formula & symmetry & case & method & remark & result & experiment \\
\hline
rock-salt NaCl & - & at 2 GPa & DFT (PBEsol) & - & lattice constant a 5.471 Å; mass per unit volume 2.370 g/cc; mean nearest-neighbour distance 2.736 Å; shortest center-to-vertex distance in the Na coordination polyhedron 2.736 Å; distance from Na to its farthest first-shell neighbor 2.736 Å; volume strain ε_V -6.175 % & NaCl (cubic, Fm-3m) at ambient pressure: a = 5.64 Å; NaCl (halite, Fm-3m) at ambient pressure: density = 2.17 g/cm³ (from specific gravity) \\
MgCdTe2 & R3m & - & DFT (PBEsol) & - & lattice constant a 4.578 Å; lattice parameter c 22.34 Å; mass per unit volume 4.814 g/cc; mean nearest-neighbour distance 2.794 Å & - \\
fluorite-type PtSn2 & Fm-3m & +3% uniaxial strain along [111] & DFT (PBEsol) & - & lattice constant a 6.473 Å; mass per unit volume 10.61 g/cc; mean nearest-neighbour distance 2.786 Å; shortest center-to-vertex distance in the Pt coordination polyhedron 2.786 Å; distance from Pt to its farthest first-shell neighbor 2.854 Å; average lateral strain -1.186 % & unstrained PtSn2 (fluorite type (C1), Fm-3m): a = 6.43 Å (298 K) \\
nitratine (NaNO3) & R-3c & - & DFT (PBEsol) & - & lattice constant a 5.113 Å; lattice parameter c 16.44 Å; mass per unit volume 2.275 g/cc; mean nearest-neighbour distance 1.488 Å & a = 5.07, c = 16.829 Å (soda niter (calcite type), 298 K, X-ray diffraction), density = 2.257 g/cm³ (trigonal) \\
NiB & Cmcm & - & DFT (PBEsol) & - & lattice constant a 2.891 Å; b lattice parameter 7.305 Å; lattice parameter c 2.970 Å & a = 2.93 Å (oC8, on the paper's own axes) \\
Hg2Zn4Se3Te3 & P3m1 & Bi substituting for Te (site 2 of 3), 1 in 9 & DFT (PBEsol) & - & lattice constant a 4.216 Å; lattice parameter c 21.16 Å; mean dopant–neighbour distance over the 4 closest atoms 2.656 Å; change in cell volume per atom -0.001 % & - \\
L21 HfPd2Al & - & at 8 GPa & DFT (PBEsol) & - & lattice constant a 6.260 Å; mass per unit volume 11.33 g/cc; mean nearest-neighbour distance 2.710 Å; shortest center-to-vertex distance in the Al coordination polyhedron 2.710 Å; distance from Al to its farthest first-shell neighbor 2.710 Å; volume strain ε_V -4.084 % & HfPd2Al (Fm-3m) at ambient pressure: a = 6.376 Å (polycrystal, powder XRD) \\
RbMg4LuSb4 & P2/m & - & DFT (PBEsol) & - & lattice constant a 7.583 Å; b lattice parameter 4.651 Å; lattice parameter c 8.160 Å; mass per unit volume 4.874 g/cc; mean nearest-neighbour distance 2.902 Å; average distance between Lu and its 6 nearest neighbours 3.173 Å & - \\
WMoTeSe3 & Cm & - & rVV10 & - & lattice constant a 27.67 Å; b lattice parameter 3.414 Å; lattice parameter c 5.902 Å & - \\
YAuGe & P63mc & - & DFT (PBEsol) & - & lattice constant a 4.413 Å; lattice parameter c 7.216 Å; mass per unit volume 9.782 g/cc; mean nearest-neighbour distance 2.727 Å & a = 4.406, c = 7.301 Å (single crystal, 295 K, single-crystal X-ray diffraction) \\
quartz-type BeF2 & P3121 & - & DFT (PBEsol) & doubtful & lattice constant a 4.778 Å & a = 4.739, c = 5.188 Å (100 K, diffraction) \\
SiGe7 & Amm2 & - & DFT (PBE) & - & lattice constant a 4.056 Å; b lattice parameter 8.106 Å; lattice parameter c 11.43 Å & - \\
Sc3PbC & Pm-3m & - & DFT (PBEsol) & - & lattice constant a 4.510 Å; mass per unit volume 6.411 g/cc; mean nearest-neighbour distance 2.442 Å & a = 4.528 Å (cubic antiperovskite) \\
B1 AgCl & - & - & DFT (PBEsol) & - & lattice constant a 5.449 Å; mass per unit volume 5.883 g/cc; mean nearest-neighbour distance 2.725 Å & a = 5.549 Å (chlorargyrite, rock salt, 299 K, X-ray diffraction), density = 5.56 g/cm³ (face centered cubic) \\